Simulation summary

Task: estimate the r2SCAN+rVV10 result for Cs2Mn3Se4 (Ibam).
Answer: enthalpy of formation -1.23 eV atom⁻¹

Q: What does r2SCAN give for TmIrSn (P-62m)?
A: The enthalpy of formation is -0.94 eV atom⁻¹.

Task: estimate the LDA result for HgGaAlSe₃Te (P1) (remark: doubtful: it includes the strain energy of another functional's geometry).
Answer: enthalpy of formation -0.48 eV atom⁻¹

Task: estimate the r2SCAN result for LiLaTl (P-62m).
Answer: enthalpy of formation -0.41 eV atom⁻¹

Task: estimate the r2SCAN result for SbP₂O₇ (P2₁).
Answer: enthalpy of formation -1.99 eV atom⁻¹

Q: What does PET-OMAD-S (machine-learned potential) give for CdSnBr6 (R-3)?
A: The enthalpy of formation is -0.79 eV atom⁻¹.

Q: What does WC give for Pd₃Pb (Pm-3m)?
A: The enthalpy of formation is -0.31 eV atom⁻¹.
Experimentally, it has a formation enthalpy of -118 kJ/mol (by direct synthesis calorimetry).

Task: estimate the r2SCAN result for Zn5Al3 (Cmmm).
Answer: enthalpy of formation 0.04 eV atom⁻¹

Q: What does r2SCAN give for CsRb₆Au₂O (P1)?
A: The enthalpy of formation is -0.44 eV atom⁻¹.

Q: What does r2SCAN give for MgAg₆Al (P-6m2)?
A: The enthalpy of formation is -0.08 eV atom⁻¹.

Q: What does vdW-DF2 give for VZnCd2Pb3 (C2/m) (remark: not the ground state; doubtful: it includes the strain energy of another functional's geometry)?
A: The enthalpy of formation is 0.47 eV atom⁻¹.

Task: estimate the r2SCAN result for CdZn₅S₆ (R3).
Answer: enthalpy of formation -0.94 eV atom⁻¹

Task: estimate the r2SCAN result for Sc₂ZrCo (Imm2).
Answer: enthalpy of formation -0.11 eV atom⁻¹

Task: estimate the r2SCAN result for Cu₂ZrRuO₆ (P2/m).
Answer: enthalpy of formation -1.63 eV atom⁻¹

Q: What does PBEsol give for SrMgSe₂ (R-3m)?
A: The enthalpy of formation is -1.63 eV atom⁻¹.

Q: What does r2SCAN give for Sc₈ZnC₄ (C2/m)?
A: The enthalpy of formation is -0.51 eV atom⁻¹.

Q: What does r2SCAN give for CsHf₂S₄ (P2₁/m)?
A: The enthalpy of formation is -1.84 eV atom⁻¹.

Q: What does r2SCAN+rVV10 give for Li₂W₄O₈I₃Br₇ (P-1)?
A: The enthalpy of formation is -1.51 eV atom⁻¹.

Q: What does r2SCAN give for Rh4Zn2GaSi (P4/mmm)?
A: The enthalpy of formation is -0.72 eV atom⁻¹.

Task: estimate the r2SCAN result for B3 MgTe.
Answer: enthalpy of formation -1.06 eV atom⁻¹
In the lab, MgTe (phase not stated) shows a formation enthalpy of -1.085 eV/atom (298.15 K).

Q: What does r2SCAN+U give for Cu₃Mg₃(AsO₄)₄ (P2₁/c)?
A: The enthalpy of formation is -1.74 eV atom⁻¹.

Q: What does PBEsol give for Ti₄WC₄N (R-3m)?
A: The enthalpy of formation is -0.98 eV atom⁻¹.

Task: estimate the MS-PBEl result for TaTe₂H (R3m) (remark: doubtful: it includes the strain energy of another functional's geometry).
Answer: enthalpy of formation -0.38 eV atom⁻¹

Task: estimate the RPA@r2SCAN result for NaCaCoH₆ (F-43m).
Answer: enthalpy of formation -0.41 eV atom⁻¹